Simulation summary

DFT-r2SCAN predicts that Mg2SiO4 (dimagnesium silicate) [Fddd] has a calculated energy band gap of 4.97 eV. Measurements on Mg2SiO4 (forsterite, Pnma) find an optical gap of 7.5 eV (single crystal, onset of absorption, possibly excitonic, band gap may be higher, optical transmission).
r2SCAN+rVV10 predicts that a freestanding sheet of Cl2 Hf1 N2 Zr1 [R3m] (1 monolayer) has a calculated energy band gap of 2.37 eV.
r2SCAN+U gives Mn2O3 (manganic oxide) [C2/c] a calculated energy band gap of 0.09 eV. In experiments on Mn2O3 (ζ, perovskite, P-1), the band gap is 0.45 eV (direct).
DFT-r2SCAN gives KTaO3 [Pm-3m] (started as P4/mbm) a calculated energy band gap of 2.58 eV. When KTaO3 (Pm-3m) is measured, the band gap is 3.5 eV (n-type).
DFT-PBE gives La2ZnTiO6 [R-3] a calculated energy band gap of 3.08 eV. When La2ZnTiO6 (P21/c) is measured, the band gap is 3.9 eV (powder, diffuse reflectance).
DFT-HSE06 predicts that Cs2ZrCl6 (caesium zirconium chloride) [Fm-3m] has a calculated energy band gap of 4.95 eV. Measurements on Cs2ZrCl6 (Fm-3m) find an optical gap of 4.77 eV (nanostructure, UV-visible absorption onset).
HSE06+D3 gives Al2 As2 Be1 I2 [P-421m] a calculated energy band gap of 2.69 eV.
DFT-PBE predicts that the (100) surface of YSc4N5 [C2/m] (14.1 Å film) has a calculated energy band gap of 0.31 eV.